Calculated properties

We ran r2SCAN+rVV10 on La6AlTe5 (space group C2/m) and found that its La 5d partial density of states at the Fermi level per eV per La atom is 0.71, its La 4f partial density of states at the Fermi level per eV per La atom is 0.12, its Al 3p partial density of states at the Fermi level per eV per Al atom is 0.29, its Te 5s partial density of states at the Fermi level per eV per Te atom is 0.003 and its Te 5p partial density of states at the Fermi level per eV per Te atom is 0.067.
We ran r2SCAN+U shifted to the HSE06 gap on La$_3$MoO$_7$ (space group Cmcm) and found that its n$_a$(589 nm) is 2.31, its n$_b$(589 nm) is 2.23 and its index of refraction along c at a wavelength of 589 nm is 2.20.
We ran r2SCAN+rVV10 with the gap of G₀W₀@r2SCAN, with independent particles on wurtzite-derived orthorhombic ZnSnN$_2$ (space group Pna2$_1$) (gap: G0W0, wavelength: 193, period: 100, width: 30, height: 150) and found that its refractive index n of the film at 193 nm is 2.39 and its thin-film extinction coefficient (k) at λ = 193 nm is 1.03.
When Mg$_2$FeTeO$_6$ (space group P1) (calculated at 600 K) is calculated with r2SCAN+U, the cubic anharmonicity of the forces at classical thermal amplitudes as a percentage of the harmonic term is 21, the percent 4-phonon contribution to τ⁻¹ of heat-carrying phonons is 8 and the percentage of κ$_{lat}$ carried by phonon coherences is 13.
We ran r²SCAN on RbK(OH)Cl (space group P2$_1$/m) and found that its mean atoms-in-molecules (AIM) charge on Rb is 0.85 e, its mean atoms-in-molecules (AIM) charge on K is 0.85 e, its mean atoms-in-molecules (AIM) charge on O is -1.34 e, its mean atoms-in-molecules (AIM) charge on H is 0.49 e and its mean atoms-in-molecules (AIM) charge on Cl is -0.85 e.
When NdHg2 (space group P6/mmm) is calculated with r²SCAN, the number of electrons in occupied 5d states per Nd atom is 2.6, the occupied Nd 5d band center relative to the Fermi level is -2.09 eV, the number of electrons in occupied 5d states per Hg atom is 9.9 and the occupied Hg 5d band center relative to the Fermi level is -7.76 eV.
As measured, Tl3AsSe3 (R3m) has a C33 of 37.2 GPa (acoustic velocity) and a C44 of 8.15 GPa (acoustic velocity). When Tl$_3$AsSe$_3$ (space group R3m) is calculated with GGA-PBEsol, the C$_{33}$ is 28.4 GPa, the C$_{44}$ is 7.4 GPa and the C$_{66}$ is 3.2 GPa.
When Sn$_4$Hg$_2$S$_3$Te$_3$ (space group Pm) is calculated with r²SCAN, the volume is 30 Å³/atom.
We ran HSE06 on CaTaNbO$_6$ (space group P-31c) and found that its calculated energy band gap is 5.4 eV.
When AgCuHgSnS$_4$ (space group I-4) is calculated with r2SCAN+SOC (remark: The undoped crystal's own electrons and holes change the coefficient by 10 μV/K or more up to 10¹⁹ per cm³ at 300 K, up to 10²⁰ at 600 K and up to 10²⁰ at 900 K, and the second set's often at heavier doping and lower temperature too. Those values, of which some even have their sign reversed, hang on the gap, and on giving electrons and holes the same relaxation time. r2SCAN usually makes a gap too narrow. HSE06 gives these bands a gap of 0.72 eV), the thermoelectric power of the undoped crystal parallel to the a axis at 300 K is -71 μV K⁻¹, the thermoelectric power of the undoped crystal parallel to the a axis at 600 K is -57 μV K⁻¹, the thermoelectric power of the undoped crystal parallel to the a axis at 900 K is -50 μV K⁻¹, the c-axis Seebeck coefficient α$_c$ (undoped, T = 300 K) is -77 μV K⁻¹, the c-axis Seebeck coefficient α$_c$ (undoped, T = 600 K) is -65 μV K⁻¹ and the c-axis Seebeck coefficient α$_c$ (undoped, T = 900 K) is -59 μV K⁻¹.
When Fe$_6$CoGe (space group R-3m) is calculated with r²SCAN, the formation energy from the elements is -0.1 eV atom⁻¹.
When CsEuBi (space group P4/nmm) is calculated with r2SCAN+rVV10 shifted to the HSE06 gap, the n$_∞$ is 2.56, the high-frequency dielectric constant is 6.56, the refractive index at 589 nm is 2.62, the static electronic birefringence is 0.089, the birefringence Δn at 589 nm is 0.069 and the E$_{onset}$ (direct absorption, α = 1/μm) is 1.50 eV.